compound & space group & system & measured & theory & remark & result \\
\hline
La5RhGa2 & No. 55 & - & - & DFT-r2SCAN & - & calculated band gap 0.00 eV \\
Al3BC & No. 194 & - & - & DFT-r2SCAN & - & average volume of aluminum atoms by Bader partitioning 4.7 Å³; average volume of boron atoms by Bader partitioning 24.2 Å³; average volume of carbon atoms by Bader partitioning 22.1 Å³ \\
NiPd2F9 & No. 150 & - & - & r2SCAN+U & - & energy above the convex hull 85 meV per atom; crystallographic density Dx 4.75 g/cc \\
ZrRhIn & P-62m & - & - & DFT-r2SCAN & - & volume-specific absorption cross-section σ_abs/V of a small sphere in H₂O (400–700 nm) 11 μm²/μm³; volume-specific absorption cross-section σ_abs/V of a small sphere in H₂O (700–1350 nm) 5.1 μm²/μm³ \\
Y2Au2Si3 & No. 63 & - & - & DFT-r2SCAN & - & elastic stiffness constant C44 49.1 GPa; elastic stiffness constant C55 65.7 GPa; elastic stiffness constant C66 54.1 GPa \\
C8H10K4O13 & C2 & holes & - & r2SCAN+SOC & The holes are so heavy that they may hop rather than move in bands, which the calculation assumes & Seebeck coefficient (1e+18 cm⁻³ doping, 600 K) 762 uV/K; Seebeck coefficient (1e+19 cm⁻³ doping, 600 K) 564 uV/K; Seebeck coefficient (1e+20 cm⁻³ doping, 600 K) 365 uV/K; Seebeck coefficient (1e+21 cm⁻³ doping, 600 K) 166 uV/K \\
BaAu2S2 & I41/amd & holes & - & HSE06+SOC & - & Seebeck coefficient (1e+18 cm⁻³ doping, 300 K) 552 uV/K; Seebeck coefficient (1e+19 cm⁻³ doping, 300 K) 357 uV/K; Seebeck coefficient (1e+20 cm⁻³ doping, 300 K) 181 uV/K; Seebeck coefficient (1e+21 cm⁻³ doping, 300 K) 49 uV/K \\
LaCuZnSi2 & I-4m2 & - & - & DFT-r2SCAN & - & average volume per atom 17.7 Å3/atom \\
GaS/In2Se3-up heterobilayer & - & - & - & r2SCAN+rVV10 & - & interface binding energy 12.5 meV/Å^2; separation between the two sheets 3.47 Å; interface dipole energy -0.123 eV \\
Tb6IrBr10 & No. 2 & - & - & r2SCAN+rVV10 shifted to the HSE06 gap & - & refractive index n (λ → ∞) 2.72; ε_inf 7.43; n at 589 nm 2.42; static electronic birefringence 0.408; birefringence at 589 nm 0.451; direct absorption edge (α = 1 μm⁻¹) 0.54 eV \\
MnRh4Ga3 & No. 47 & - & - & DFT-r2SCAN & - & Vzz(Mn) -1.61 ×10²¹ V/m²; EFG asymmetry (Mn) 0.67; absolute value of the nuclear quadrupole coupling constant of manganese 12.9 MHz; highest-frequency Mn NQR line 3.60 MHz \\
MgGeO3 (magnesium metagermanate) & No. 11 & at a temperature of 300 K & - & r2SCAN+rVV10 & - & median mean free path (MFP) of heat-conducting phonons 33 nm; median group velocity vg of the heat carriers 3.7 km/s; median relaxation time of heat-carrying phonons 7.9 ps \\
AuHg2AlS4 & No. 121 & - & - & LDA+U & - & calculated band gap 0.00 eV \\
Ba2Cu2SbO6 & No. 12 & - & - & r2SCAN+U & - & Vzz(Ba) -2.74 ×10²¹ V/m²; EFG asymmetry (Ba) 0.51; absolute value of the nuclear quadrupole coupling constant of barium 15.6 MHz; highest-frequency Ba NQR line 8.15 MHz; Vzz(Cu) 7.03 ×10²¹ V/m²; EFG asymmetry (Cu) 0.32 \\
C5H10N2F2 & C2/c & - & - & r2SCAN+rVV10 & - & G-modulus 5 GPa; Young's modulus E 14 GPa \\
wurtzite InN & P63mc & - & InN (P63mc): C33 265 GPa (film, grazing-incidence inelastic x-ray scattering), C44 55 GPa (film, grazing-incidence inelastic x-ray scattering), C66 58 GPa (film, grazing-incidence inelastic x-ray scattering) & optB86b-vdW & - & c33 213 GPa; c44 45.9 GPa; c66 52.3 GPa \\